formula  space group  case  method  result  experiment
Pb2SSe  Pmmm  Cl substituting for Se (site 2 of 2), 1 in 6  r2SCAN  lattice parameter along the a axis 4.346 Å; b 6.083 Å; length of lattice vector c 12.79 Å; ⟨d_NN⟩ (dopant site, 6-fold coordination) 3.149 Å; relative variation of the volume per atom 0.367 %  -
Nb3Mo3SnGe  R3  -  r2SCAN  lattice parameter along the a axis 7.228 Å; length of lattice vector c 8.871 Å; density ρ 9.407 g/cm³; average nearest-neighbour interatomic distance 2.598 Å  -
tetragonal CsAuCl₃ perovskite  -  -  PBE  lattice parameter along the a axis 7.630 Å; length of lattice vector c 11.302 Å  a = 7.51, c = 10.89 Å (K7_6)
La₃Pt₂Cu₄  No. 12  -  r2SCAN  lattice parameter along the a axis 10.99 Å; b 4.283 Å; length of lattice vector c 8.537 Å; density ρ 9.224 g/cm³; average nearest-neighbour interatomic distance 2.684 Å; ∠(a, c) of the conventional cell 108.0 °  -
orthorhombic zinc monoarsenide  -  -  BLYP  lattice parameter along the a axis 5.969 Å; b 7.445 Å; length of lattice vector c 7.828 Å  a = 5.661, b = 7.277, c = 7.56 Å (100 K, diffraction, on the paper's own axes)
Mg2ScPd3  P4/mmm  +1.5% uniaxial strain along [110]  r2SCAN  lattice parameter along the a axis 3.276 Å; length of lattice vector c 9.284 Å; density ρ 6.881 g/cm³; average nearest-neighbour interatomic distance 2.764 Å; shortest Sc–X distance (X in the first shell) 2.788 Å; largest Sc–ligand distance in the first coordination shell 2.816 Å  -
C6H6N2OS2  P21  -  r²SCAN+D3(BJ)  lattice parameter along the a axis 9.024 Å; b 4.688 Å; length of lattice vector c 10.04 Å; density ρ 1.622 g/cm³; average nearest-neighbour interatomic distance 1.213 Å; ∠(a, c) of the conventional cell 116.1 °  -
Y5Ge3C  P63/mcm  Si substituting for Ge, 1 in 12  r2SCAN  lattice parameter along the a axis 8.478 Å; length of lattice vector c 6.518 Å; ⟨d_NN⟩ (dopant site, 7-fold coordination) 3.030 Å; relative variation of the volume per atom -0.124 %  -
cobalt(III) chloride (CoCl₃)  No. 162  -  r²SCAN+rVV10  lattice parameter along the a axis 5.715 Å; length of lattice vector c 5.750 Å; density ρ 3.375 g/cm³; average nearest-neighbour interatomic distance 2.239 Å; mean layer spacing 5.750 Å  -
rubidium carbonate (Rb₂CO₃)  No. 14  -  PBE+D3  lattice parameter along the a axis 5.908 Å; b 10.152 Å; length of lattice vector c 7.337 Å; β 97.98 °  -
Cs₂SrF₄  No. 139  P = 1 GPa  HSE06  lattice parameter along the a axis 4.719 Å; length of lattice vector c 14.87 Å; density ρ 4.306 g/cm³; average nearest-neighbour interatomic distance 2.503 Å; shortest F–X distance (X in the first shell) 2.360 Å; largest F–ligand distance in the first coordination shell 2.395 Å  -
HfNbNi  No. 129  -  r2SCAN  lattice parameter along the a axis 3.338 Å; length of lattice vector c 8.989 Å; density ρ 10.95 g/cm³; average nearest-neighbour interatomic distance 2.660 Å; mean bond length at the Ni site for 14-fold coordination 2.908 Å  -
GdIr₂  No. 227  -  vdW-DF-cx  lattice parameter along the a axis 7.528 Å  a = 7.55 Å (C15 Cu2Mg type)
Zn₄Si₃GeO₁₂  No. 2  P = 5 GPa  HSE06  lattice parameter along the a axis 4.829 Å; b 4.929 Å; length of lattice vector c 7.021 Å; density ρ 6.065 g/cm³; average nearest-neighbour interatomic distance 1.825 Å; shortest O–X distance (X in the first shell) 1.752 Å  -
Hf2PtGe2  C2/m  Fe substituting for Pt, 16.7% Fe  r2SCAN  lattice parameter along the a axis 9.972 Å; b 4.014 Å; length of lattice vector c 9.816 Å; ⟨d_NN⟩ (dopant site, 9-fold coordination) 2.621 Å; relative variation of the volume per atom -1.119 %  -
LiBa₅Nb₄O₁₅  No. 166  S substituting for O (S_O) (site 1 of 3), 1 in every 15 substituted  r2SCAN  lattice parameter along the a axis 5.891 Å; length of lattice vector c 36.25 Å; ⟨d_NN⟩ (dopant site, 2-fold coordination) 2.405 Å; relative variation of the volume per atom 5.190 %  -
La₅Si₃  No. 140  -  HSE06+D3  lattice parameter along the a axis 7.879 Å; length of lattice vector c 13.484 Å  a = 7.95, c = 14.04 Å (Cr5B3 type)
Mg₂VIn₃S₈  No. 166  -  r2SCAN  lattice parameter along the a axis 7.563 Å; length of lattice vector c 18.39 Å  -
ilmenite sodium bismuthate  -  -  BEEF-vdW  lattice parameter along the a axis 5.695 Å; length of lattice vector c 16.269 Å  a = 5.567, c = 15.989 Å (neutron powder diffraction)
SrCuAgGeS₃Se  No. 1  P = 8 GPa  PBEsol  lattice parameter along the a axis 5.752 Å; b 5.745 Å; length of lattice vector c 5.878 Å; density ρ 5.616 g/cm³; average nearest-neighbour interatomic distance 2.350 Å; shortest Cu–X distance (X in the first shell) 2.218 Å  -
hcp technetium  -  -  revPBE  lattice parameter along the a axis 2.761 Å; length of lattice vector c 4.416 Å  a = 2.743, c = 4.4 Å (hexagonal)
WC-type ruthenium monoboride  -  uniaxial strain ∥ [112̄0]: +1.6%  r2SCAN  lattice parameter along the a axis 2.861 Å; length of lattice vector c 2.840 Å; density ρ 9.138 g/cm³; average nearest-neighbour interatomic distance 2.177 Å; shortest B–X distance (X in the first shell) 2.177 Å; largest B–ligand distance in the first coordination shell 2.188 Å  unstrained RuB (P-6m2): a = 2.851, c = 2.855 Å (experimental value quoted from the source's ref. 10)
4H-SiC  P63mc  -  r2SCAN  lattice parameter along the a axis 3.078 Å; length of lattice vector c 10.08 Å; density ρ 3.222 g/cm³; average nearest-neighbour interatomic distance 1.884 Å  a = 3.073, c = 10.053 Å (4H, 300 K, X-ray diffraction), density 3.2 g/cm³ (4-layer polytype, ceramic, sintered, mixed 4H/6H, powder with 1.69 wt% O)
HfZrSi2  Amm2  Ge substituting for Si (next to 4 Hf, 2 Si and 3 Zr), 1 in 12  r2SCAN  lattice parameter along the a axis 3.747 Å; b 3.739 Å; length of lattice vector c 9.883 Å; ⟨d_NN⟩ (dopant site, 9-fold coordination) 2.727 Å; relative variation of the volume per atom 0.517 %  -